Calculated properties

## InSrK2 (P4/mmm, tetragonal)
PET-OMat-S (machine-learned potential) results
volume: 50.3 Å³/atom

## Ga2Sr3Si2 (Immm, orthorhombic)
r²SCAN results
colour CIELAB (L*): 71
colour CIELAB (a*): -2
colour CIELAB (b*): -2
colour CIELAB (C*): 3

## lead fluoride(111) surface (Fm-3m, cubic)
r²SCAN results
adsorption energy of CO by the try's functional: -0.08 eV
length of the adsorbed CO's bond: 1.126 Å

## Ba4AsPBr2 (P2/m, monoclinic)
r2SCAN+rVV10 shifted to the HSE06 gap results
refractive index at long wavelengths: 2.34
electronic permittivity: 5.49
refractive index at 589 nm: 2.70
birefringence at long wavelengths: 0.024
birefringence at 589 nm: 0.039
onset of direct absorption at 1 per μm: 1.81 eV

## TlInH6 (Fm-3m, cubic)
HSE06 results
remark: doubtful: it includes the strain energy of another functional's geometry
formation energy: 0.49 eV/atom

## brownmillerite GaFeCa2O5, at T = 600 K
r2SCAN+U results
frequency below which heat is carried in 100 nm grains (50%): 75 cm-1
frequency below which heat is carried in 100 nm grains (90%): 383 cm-1

## Sr2Al (C2/m)
r²SCAN results
bulk modulus: 19 GPa

## MnS2O4As2F12 (Fdd2, orthorhombic)
r2SCAN+U and HSE06 results
remark: signs depend on the cell's orientation
piezoelectric stress coefficient (e15): -0.17 C/m²
piezoelectric stress coefficient (e24): -0.12 C/m²
piezoelectric stress coefficient (e31): -0.16 C/m²
piezoelectric stress coefficient (e32): -0.22 C/m²
piezoelectric stress coefficient (e33): -0.29 C/m²

## AlNiLa (P-6m2, hexagonal)
RPA@r2SCAN results
formation energy: -0.37 eV/atom

## Pu3BaK2O12 (P-1, triclinic)
r²SCAN results
energy above hull: 51 meV/atom
cohesive energy: 5.21 eV/atom
density: 6.02 g/cm³
formation energy with spin-orbit coupling: -2.657 eV/atom

## Bi3In2Mg2 (P-1, triclinic)
r2SCAN+rVV10 results
volume: 29.1 Å³/atom

## Bi2TeS2 (R3m, rhombohedral), F_{Te}
DD-RSH-CAM results
transition level above valence band (+1/0): 1.08 eV
transition level below conduction band (+1/0): 0.00 eV

## PbGaBrCl2 (P21/m)
HSE06 results
theoretical least direct gap: 3.78 eV
theoretical band gap with spin-orbit coupling: 3.10 eV
theoretical least direct gap with spin-orbit coupling: 3.19 eV

## CsNH2 (P1)
r²SCAN results
mean electron effective mass: 0.43 m_e

## ZrHf4S9Te (P3m1, trigonal)
LDA results
density of states within about 0.4 eV of the Fermi level: 0.185 states/eV per atom

## tantalum trisulfide (Cmcm, orthorhombic)
LDA results
remark: doubtful: it includes the strain energy of another functional's geometry
formation energy: -1.02 eV/atom

## ilmenite-type MgGeO3 (R-3)
MS2 results
theoretical band gap: 4.30 eV
expt.: MgGeO3 (Pbca): optical gap 5.68 eV (polycrystal, 295 K, diffuse reflectance)

## NdSF (P4/nmm)
r²SCAN results
mean phonon frequency (Nd): 127 cm-1
mean phonon frequency (S): 243 cm-1
mean phonon frequency (F): 265 cm-1

## Au2Ho7Te2 (C2/m, monoclinic)
r²SCAN results
remark: 4f moments left out
log moment slope with log volume: -0.45
hydrostatic bulk modulus: 64.8 GPa

## Ba2GeO4 (P21/c), Fe on Ge's site
r2SCAN with HSE06 band edges results
remark: further charges may be stable
transition level below conduction band (+2/+1): 4.63 eV
transition level above valence band (+1/0): 1.98 eV
transition level below conduction band (+1/0): 3.85 eV
transition level above valence band (0/-1): 2.81 eV
transition level below conduction band (0/-1): 3.01 eV

## SnCuY (Pnma, orthorhombic)
r²SCAN results
absorption of a small sphere in water (400 to 700 nm): 15 μm²/μm³
absorption of a small sphere in water (700 to 1350 nm): 4.8 μm²/μm³

## GaRhFeTa (F-43m, cubic)
r²SCAN results
unscreened plasma energy of free electrons: 2.78 eV
lowest plasmon: 16.67 eV
sunlight absorbed by an opaque piece: 49 %
daylight through a 10 nm film: 22 %
mean interband ε2 from 800 to 2500 nm: 28

## Rh6Y5Ca (Immm, orthorhombic)
r²SCAN results
theoretical band gap: 0.00 eV

## Au2WNb2 (I4/mmm, tetragonal)
HSE06 results
lowest optical phonon at the zone centre (negative if imaginary): 105.7 cm⁻¹